Calculated properties

hexagonal ordered Ba0.5Ca0.5Ag2 (P6/mmm) was studied in DFT (r2SCAN), where its energy above the hull (EAH) equals 0.0 meV per atom, its cohesive energy E_c equals 2.89 eV/atom, its density of states at the Fermi level equals 0.30 per eV per atom, its Sommerfeld parameter γ from the bare DOS at E_F equals 2.16 mJ/(mol K²) and its mass per unit volume equals 6.38 g/cm3.
Within r2SCAN+rVV10, amorphous Ge32Se28Te21S19 (remark: a learned potential made the glass) is found to have a lattice vibrational entropy at 300 K of 4.73 k_B per atom and a phonon zero-point energy of 29.9 meV per atom.
AuInSb2 (P2/m) was studied in r2SCAN+rVV10, where its energy above the hull (EAH) equals 86 meV per atom, its cohesive energy E_c equals 3.07 eV/atom, its density of states at the Fermi level equals 0.46 per eV per atom, its Sommerfeld parameter γ from the bare DOS at E_F equals 4.28 mJ/(mol K²), its mass per unit volume equals 8.87 g/cm3 and its formation energy E_f calculated with spin–orbit coupling (SOC) equals -0.059 eV/atom.
Within r2SCAN+rVV10, monoclinic YLa3P4 (P2/c) is found to have an energy above the hull (EAH) of 19 meV per atom, a cohesive energy E_c of 5.72 eV/atom, a density of states at the Fermi level of 0.03 per eV per atom, a Sommerfeld parameter γ from the bare DOS at E_F of 0.56 mJ/(mol K²) and a mass per unit volume of 4.94 g/cm3.
YCoGa5 (P4/mmm) was studied in PBEsol+DMFT, where its Sommerfeld constant equals 4.795 mJ/(mol K²). Experimentally, it has a Sommerfeld coefficient of 6.643 mJ/(mol K²) (from the heat capacity, on a single crystal).
Within r2SCAN+rVV10, triclinic NaI·2H2O (P-1) is found to have an entropy of lattice vibrations at 50 K of 28.0 J/(mol K), an entropy of lattice vibrations at 100 K of 66.4 J/(mol K), an entropy of lattice vibrations at 200 K of 129.6 J/(mol K), an entropy of lattice vibrations at 298 K of 176.0 J/(mol K), an entropy of lattice vibrations at 600 K of 272.8 J/(mol K) and an entropy of lattice vibrations at 1000 K of 352.0 J/(mol K). In experiments on it, the standard entropy is 196 J/(mol K) for NaI(H2O)2 (298 K).
Within DFT (r2SCAN), tetragonal CoLaCa2Sr (P4/mmm) is found to have an energy above the hull (EAH) of 119 meV per atom, a cohesive energy E_c of 2.84 eV/atom, a density of states at the Fermi level of 0.56 per eV per atom, a Sommerfeld parameter γ from the bare DOS at E_F of 6.65 mJ/(mol K²) and a mass per unit volume of 3.31 g/cm3.
Within r2SCAN, harmonic, at constant volume, BaRh3Ge2 (Imma) is found to have a harmonic phonon specific heat C_ph at 298 K using the r2SCAN functional of 142.8 J/(mol K).
In6PAs4Sb (Pmm2) was studied in DFT (r2SCAN), where its lowest Γ-point phonon frequency excluding acoustic modes (imaginary reported as negative) equals 36.54 1/cm, its average linear thermal expansion coefficient at 300 K equals 4.615 10⁻⁶/K, its average Grüneisen parameter at 300 K equals 0.574, its isobaric heat capacity at 300 K equals 284.5 J/(mol K) and its standard entropy at 298.15 K equals 468.4 J/(mol K).
tetragonal AlPt3 (I4/mcm) was studied in DFT (r2SCAN), where its energy above the hull (EAH) equals 0.0 meV per atom, its cohesive energy E_c equals 5.89 eV/atom, its density of states at the Fermi level equals 0.48 per eV per atom, its Sommerfeld parameter γ from the bare DOS at E_F equals 4.52 mJ/(mol K²), its mass per unit volume equals 17.23 g/cm3 and its formation energy E_f calculated with spin–orbit coupling (SOC) equals -0.700 eV/atom. Experiment gives AlPt3 (P4/mbm) a formation enthalpy of -280 kJ/mol (quoted from the de Boer 1988 and Pretorius 1991 compilations). Experiment gives AlPt3 (phase not stated) a density of 17.453 g/cm³ (X-ray).
tetragonal NiIrSi (P4/nmm) was studied in PBEsol+DMFT, where its Sommerfeld constant equals 7.269 mJ/(mol K²).
hexagonal Al5GaBa5 (P-6m2) was studied in DFT (r2SCAN), where its energy above the hull (EAH) equals 17 meV per atom, its cohesive energy E_c equals 3.13 eV/atom, its density of states at the Fermi level equals 0.49 per eV per atom, its Sommerfeld parameter γ from the bare DOS at E_F equals 12.8 mJ/(mol K²) and its mass per unit volume equals 4.17 g/cm3.